{"formula": "Ag2HgGeTe4", "sg": "I-4, no. 82", "case": "at 300 K", "xc": "r²SCAN+rVV10", "cubic anharmonic force as a percentage of the harmonic force at classical thermal displacements": 25, "100 × τ_4ph⁻¹/τ_total⁻¹ for heat-carrying modes": 32, "percentage of κ_lat carried by phonon coherences": 25}
{"formula": "DyCoC2", "sg": "Amm2", "xc": "DFT-r2SCAN", "R at λ = 450 nm [%]": 40, "R at λ = 550 nm [%]": 34, "R at λ = 633 nm [%]": 36, "R at λ = 650 nm [%]": 38}
{"formula": "SnV2WO8", "sg": "Cmmm", "xc": "r²SCAN+U", "theoretical E_g [eV]": 0.41}
{"formula": "Pb4STe3", "sg": "C2/m, no. 12", "case": "+0.75% uniaxial strain along [010]", "xc": "DFT-r2SCAN", "remark": "doubtful", "average electronic part of the relative permittivity": 20.27, "n_∞ (orientational average)": 4.502}
{"formula": "GaV2O5", "sg": "P-1", "xc": "DFT-r2SCAN", "atomic volume [Å^3/atom]": 10.2}
{"formula": "Sr2Co2GaC", "sg": "Immm", "xc": "DFT-r2SCAN", "EFG V_zz (C) [×10²¹ V/m²]": -3.67, "electric field gradient asymmetry η at the carbon nucleus": 0.03}
{"formula": "D022 VPd3", "xc": "DFT-r2SCAN", "elastic tensor component C11 [GPa]": 239, "elastic tensor component C12 [GPa]": 166, "elastic tensor component C13 [GPa]": 153, "elastic tensor component C33 [GPa]": 249, "elastic tensor component C44 [GPa]": 110, "elastic tensor component C66 [GPa]": 123}
{"formula": "radium americium tantalum oxide Ra3AmTa2O9", "sg": "P-3m1, no. 164", "xc": "DFT-r2SCAN", "unsigned on-site spin magnetic moment (Am, w/ SOC) [μ_B]": 5.60, "net spin magnetisation including spin-orbit coupling [μB per formula unit]": 6.82}
{"formula": "SnSi5C6", "sg": "P-4m2", "xc": "DFT-r2SCAN", "atomic volume [Å^3/atom]": 11.2}
{"formula": "intermetallic CaPd5Au6", "sg": "Cmmm, no. 65", "xc": "DFT-r2SCAN", "R at λ = 450 nm [%]": 51, "R at λ = 550 nm [%]": 50, "R at λ = 633 nm [%]": 55, "R at λ = 650 nm [%]": 56}
{"formula": "AuGaTe3", "sg": "P-1", "case": "(010) surface, 12.8 Å film", "xc": "HISS", "remark": "doubtful: it includes the strain energy of another functional's geometry", "surface energy per unit area [J m-2]": 0.13}
{"formula": "terbium manganese silicide TbMnSi", "sg": "Pnma, no. 62", "xc": "DFT-r2SCAN", "real part of the relative permittivity at 633 nm": 4.1, "imaginary permittivity ε″ at 633 nm": 14}
{"formula": "lanthanum gold aluminum silicide La2Au3Al4Si2", "sg": "Cmmm, no. 65", "xc": "DFT-r2SCAN", "DOS at E_F with SOC [per eV per atom]": 0.34}
{"formula": "ZnAlPSe", "sg": "R3m, no. 160", "case": "V_P center", "xc": "DD-RSH-CAM", "remark": "further charges may be stable", "charge-state transition level (-/2-) referenced to the VBM [eV]": 2.61, "charge-state transition level (-/2-) under the CBM [eV]": 0.60, "charge-state transition level (2-/3-) referenced to the VBM [eV]": 3.01, "charge-state transition level (2-/3-) under the CBM [eV]": 0.20}
{"formula": "olivine-type Mn2GeSe4", "xc": "r²SCAN and PBEsol+U", "ion-clamped dielectric constant": 8.75, "ionic part of the relative permittivity": 6.23, "optical refractive index": 2.96, "birefringence magnitude": 0.269, "sub-bandgap reflectance": 0.245, "electronic polarisability [Å³ per formula unit]": 28.3}
{"formula": "triiron phosphide", "sg": "I-4, no. 82", "xc": "r²SCAN+rVV10", "bulk modulus [GPa]": 180, "experimental value": "bulk modulus 162.4 GPa (tetragonal schreibersite-type, 300 K, single-crystal and powder XRD in diamond anvil cell)"}
{"formula": "Rb2SrCdI6", "sg": "R-3", "xc": "r²SCAN+rVV10", "n(Rb 4p) per atom summed over filled states": 6.0, "barycentre of the filled part of the Rb 4p band referenced to the valence band edge E_v [eV]": -9.83, "n(Cd 4d) per atom summed over filled states": 10, "barycentre of the filled part of the Cd 4d band referenced to the valence band edge E_v [eV]": -7.65, "n(I 5p) per atom summed over filled states": 5.7, "barycentre of the filled part of the I 5p band referenced to the valence band edge E_v [eV]": -1.00}
{"formula": "tungsten difluoride dioxide", "sg": "Cc, no. 9", "xc": "r²SCAN+rVV10 shifted to the HSE06 gap", "direct absorption onset at α = 1 μm⁻¹ [eV]": 5.23, "theoretical blueshift of the absorption onset from the bandgap [eV]": 1.37, "direct absorption onset at α = 10 μm⁻¹ [eV]": 5.28, "absorption coefficient at 589 nm from direct transitions [per μm]": 0.00, "limiting efficiency of a 0.5-micrometre-thick solar cell based on the direct absorption spectrum [%]": 0.0}
{"formula": "FeCr2O4", "sg": "I41/amd", "xc": "r²SCAN+U", "density-of-states mass of conduction electrons [m0]": 1.5, "effective density of states in the conduction band at 300 K [per cm³]": 4.7e+19, "gap to the next-higher conduction band in the same spin channel [eV]": 0.00, "spin splitting between the conduction band edges [eV]": 0.18, "effective hole mass [m0]": 6.6, "valence band DOS mass [m0]": 15}
{"formula": "intermetallic La3Fe7Al2", "sg": "R-3m, no. 166", "xc": "DFT-r2SCAN", "DOS(E_F) [per eV per atom]": 0.72}
{"formula": "strontium hydrogen selenite", "sg": "P-1, no. 2", "xc": "r²SCAN+rVV10", "bulk modulus [GPa]": 33}
{"formula": "KGaAl2SnP4", "sg": "P63mc", "case": "temperature: 300", "xc": "Boltzmann equation in the hybrid HSE06", "HSE06-BTE ⟨κ_l⟩ at 300 K [W m-1 K-1]": 11.09, "min. principal κ_L (300 K, BTE, HSE06) [W m-1 K-1]": 1.81, "HSE06 Boltzmann-transport lattice thermal conductivity anisotropy (highest/lowest direction) at 300 K": 8.70, "mean relative phonon linewidth at 300 K (BTE, HSE06) [%]": 0.63, "relative coherence contribution to the lattice thermal conductivity at 300 K (BTE, HSE06) [%]": 0.73}
{"formula": "NaHgPO4", "sg": "Cmcm", "case": "electrons", "xc": "r²SCAN+SOC", "thermoelectric power at 600 K and a carrier density of 1e+18 cm⁻³ [uV/K]": -479, "thermoelectric power at 600 K and a carrier density of 1e+19 cm⁻³ [uV/K]": -284, "thermoelectric power at 600 K and a carrier density of 1e+20 cm⁻³ [uV/K]": -114}
{"formula": "MgGa2TeO6", "sg": "C2/c", "case": "at 600 K", "xc": "DFT-r2SCAN", "κ_L,a [W m-1 K-1]": 3.6, "κ_lat (b axis) [W m-1 K-1]": 3.0, "κ_L,c [W m-1 K-1]": 4.5}
{"formula": "bismuth manganese oxide Bi2MnO4", "sg": "P4_2/mbc, no. 135", "xc": "r²SCAN+U", "theoretical minimum direct band gap [eV]": 1.52, "theoretical fundamental gap including spin–orbit effects [eV]": 1.36}
{"formula": "intermetallic BaAg5Sn2", "sg": "Immm, no. 71", "xc": "DFT-r2SCAN", "EFG V_zz (Ba) [×10²¹ V/m²]": -4.65, "electric field gradient asymmetry η at the barium nucleus": 0.62, "Ba quadrupolar coupling constant C_Q (absolute value) [MHz]": 26.5, "frequency of the uppermost Ba NQR line [MHz]": 14.1, "EFG V_zz (Sn) [×10²¹ V/m²]": -9.32, "electric field gradient asymmetry η at the tin nucleus": 0.03}
{"formula": "sodium promethium chloride Na3PmCl6", "sg": "R3, no. 146", "xc": "r²SCAN+rVV10 shifted to the HSE06 gap", "n(0)": 1.65, "ion-clamped dielectric constant": 2.72, "n(589 nm)": 1.67, "long-wavelength refractive-index anisotropy": 0.005, "Δn at 589 nm": 0.005, "Abbe no.": 42}
{"formula": "beta-silicon nitride", "sg": "P6_3/m, no. 176", "case": "Al_Si-Mg_Si pair", "xc": "DFT-HSE06", "remark": "the host may rearrange around Al_Si–Mg_Si(+1)", "pairing energy (isolated defects minus complex) for E_F at the VBM [eV]": 0.49}
{"formula": "Rb2Mg3GeP4", "sg": "C222, no. 21", "xc": "DFT-r2SCAN", "static k value": 11.8}
{"formula": "scandium iridium carbide Sc2Ir6C", "sg": "Fm-3m, no. 225", "xc": "DFT-r2SCAN", "volume-specific absorption cross-section σ_abs/V of a small sphere in H₂O (400–700 nm) [μm²/μm³]": 7.9, "volume-specific absorption cross-section σ_abs/V of a small sphere in H₂O (700–1350 nm) [μm²/μm³]": 5.2}
{"formula": "zircon-type thulium phosphate", "xc": "BLYP", "remark": "the highest of several in any direction", "ω_LO(Γ) [cm-1]": 1122}
{"formula": "francium cesium titanium chloride FrCsTiCl6", "sg": "F-43m, no. 216", "xc": "BEEF-vdW", "atomic volume [Å^3/atom]": 34.1}